Computed values

Calculations on BiCs2Br6 (No. 225) with r²SCAN+rVV10 yield an atomic volume of 35.7 Å3/atom.
Calculations on Ag5CaP (No. 129) with r2SCAN yield an atomic volume of 18.7 Å3/atom.
Calculations on CsFeSe2 (Immm) with PBE yield an atomic volume of 33.4 Å3/atom.
Calculations on Ga2Te3 (Cc) with r2SCAN yield an atomic volume of 32.3 Å3/atom.
Calculations on W2HgAsS3 (No. 187) with r2SCAN yield an atomic volume of 28.4 Å3/atom.
Calculations on B2AsSb (No. 115) (biaxially strained by +3.6% in the (001) plane) with PBE+D4 yield an atomic volume of 16.4 Å3/atom.
With HSE06+D3, we obtain for Sn4Sc16O19F18 (No. 1) (nonmagnetic calculation) an atomic volume of 11.9 Å3/atom.
With r2SCAN, we obtain for Gd2O2Te (No. 139) an atomic volume of 19.8 Å3/atom. As measured, Gd2O2Te (I4/mmm) has a volume of 19.67 Å³/atom (diffraction).
Calculations on Cr5Li13O18 (No. 43) with r²SCAN+U+rVV10 yield an atomic volume of 8.2 Å3/atom.
With r2SCAN, we obtain for Cd3La (No. 225) an atomic volume of 25.1 Å3/atom.
With PBEsol, we obtain for L12 Pd3Ti (-0.8% [001] uniaxial strain) an atomic volume of 14.4 Å3/atom. When unstrained Pd3Ti (Pm-3m) is measured, the volume is 13.94 Å³/atom (diffraction).
With PBE, we obtain for Mn2TbGe2 (No. 139) an atomic volume of 16.9 Å3/atom.